First-principles data

[PBEsol] LuHfTaO6 (space group P4_2nm): lowest Γ-point phonon frequency excluding acoustic modes (imaginary reported as negative) = 63.51 cm^-1, average high-frequency dielectric constant = 4.937, zero-frequency electronic refractive index (directional average) = 2.222, linear birefringence (e-ray index minus o-ray index) = 0.110
[r2SCAN] AlAs, -1% equibiaxial strain in (111): lowest Γ-point phonon frequency excluding acoustic modes (imaginary reported as negative) = 361.6 cm^-1, average high-frequency dielectric constant = 8.159, zero-frequency electronic refractive index (directional average) = 2.856, linear birefringence (e-ray index minus o-ray index) = 0.021; vs measured: unstrained AlAs (F-43m): electronic permittivity 8.16, refractive index 3.1 (approximate)
[rVV10] PtV2S4Se2 (space group C2/m), on the lattice of PtNb2S4Se2: lowest Γ-point phonon frequency excluding acoustic modes (imaginary reported as negative) = 60.29 cm^-1
[LDA] As2SSe2 (space group R-3m), +3% biaxial strain in the (0001) plane, other dimensions held: lowest Γ-point phonon frequency excluding acoustic modes (imaginary reported as negative) = 60.27 cm^-1
[HSE06] TaAgCu4 (space group F-43m): lowest Γ-point phonon frequency excluding acoustic modes (imaginary reported as negative) = 89.05 cm^-1
[SevenNet-l3i5 (machine-learned potential)] Nb2TiSiC4 (space group P3m1), under uniaxial strain of +0.8% in the [11-20] direction: lowest Γ-point phonon frequency excluding acoustic modes (imaginary reported as negative) = 83.89 cm^-1
[PBEsol] fergusonite LuNbO4 (space group C2/c), +1% biaxial strain in the (001) plane: lowest Γ-point phonon frequency excluding acoustic modes (imaginary reported as negative) = 107.3 cm^-1
[r2SCAN] Al6PAs5 (space group P-4m2), at 4 GPa: lowest Γ-point phonon frequency excluding acoustic modes (imaginary reported as negative) = 68.70 cm^-1, orientation-averaged phonon thermal conductivity at 300 K = 60.90 W/(m·K), in-plane (⊥ c) lattice thermal conductivity at 300 K = 67.42 W/(m·K), lattice thermal conductivity in the c direction at 300 K = 47.85 W/(m·K), isotropic average of the lattice thermal conductivity tensor at 300 K in the absence of isotopic disorder = 60.90 W/(m·K)
[EAM (force field)] TiCo2Pt (space group P4/mmm) (remark: doubtful: it relaxed to a cell whose proportions differ from the given one's by over 8%): lowest Γ-point phonon frequency excluding acoustic modes (imaginary reported as negative) = 140.8 cm^-1
[SevenNet-0 (machine-learned potential)] La6Co2Mn (space group P-31m): lowest Γ-point phonon frequency excluding acoustic modes (imaginary reported as negative) = -40.27 cm^-1
[PBEsol] Fr2NbSeCl5 (space group I4mm), -1.5% uniaxial strain along [001]: lowest Γ-point phonon frequency excluding acoustic modes (imaginary reported as negative) = 34.01 cm^-1, average high-frequency dielectric constant = 3.653, zero-frequency electronic refractive index (directional average) = 1.911, linear birefringence (e-ray index minus o-ray index) = 0.095
[HSE06+D3] PNO2F6 (space group C2/m), at 1 GPa: lowest Γ-point phonon frequency excluding acoustic modes (imaginary reported as negative) = 47.42 cm^-1
[PBEsol] La2Rh6BC (space group Fm-3m), on the lattice of Sm2Rh6BC: lowest Γ-point phonon frequency excluding acoustic modes (imaginary reported as negative) = 81.29 cm^-1
[r2SCAN+D3(BJ)] Ti3S2Se4 (space group P3m1), on the lattice of Zr3S2Se4: lowest Γ-point phonon frequency excluding acoustic modes (imaginary reported as negative) = 15.01 cm^-1
[r2SCAN] YNbO4 (space group P2_1/c): lowest Γ-point phonon frequency excluding acoustic modes (imaginary reported as negative) = -154.4 cm^-1, average high-frequency dielectric constant = 4.944, zero-frequency electronic refractive index (directional average) = 2.223
[r2SCAN] AgAcPH (space group P4/nmm), strained +2.4% in shear between [100] and [001]: lowest Γ-point phonon frequency excluding acoustic modes (imaginary reported as negative) = 62.25 cm^-1
[r2SCAN+D3(BJ)] VSe2 (space group P6_3mc) (remark: doubtful): lowest Γ-point phonon frequency excluding acoustic modes (imaginary reported as negative) = 25.92 cm^-1
[PBEsol] Mn2CdZnO4 (space group I-42m), on the lattice of Mg2CdZnO4: lowest Γ-point phonon frequency excluding acoustic modes (imaginary reported as negative) = 67.66 cm^-1
[PBEsol] AgCu2Bi4 (space group R-3m): lowest Γ-point phonon frequency excluding acoustic modes (imaginary reported as negative) = 48.81 cm^-1
[PET-OMAD-S (machine-learned potential)] YGaH6 (space group R-3m), +2% biaxial strain in the (0001) plane: lowest Γ-point phonon frequency excluding acoustic modes (imaginary reported as negative) = -141.1 cm^-1
[r2SCAN] ordered AlP0.75As0.25 (space group R3m), pressure: 8 GPa: lowest Γ-point phonon frequency excluding acoustic modes (imaginary reported as negative) = 68.26 cm^-1, orientation-averaged phonon thermal conductivity at 300 K = 54.27 W/(m·K), in-plane (⊥ c) lattice thermal conductivity at 300 K = 63.68 W/(m·K), isotropic average of the lattice thermal conductivity tensor at 300 K in the absence of isotopic disorder = 54.27 W/(m·K)
[MACE-MPA-0 (machine-learned potential)] anti-ReO3 Cu3N: lowest Γ-point phonon frequency excluding acoustic modes (imaginary reported as negative) = 88.77 cm^-1
[vdW-DF-cx] Mg4IrCu (space group I422), at 7.5 GPa: lowest Γ-point phonon frequency excluding acoustic modes (imaginary reported as negative) = 135.0 cm^-1
[PBEsol] Nb4Ru (space group I4/m): lowest Γ-point phonon frequency excluding acoustic modes (imaginary reported as negative) = 142.5 cm^-1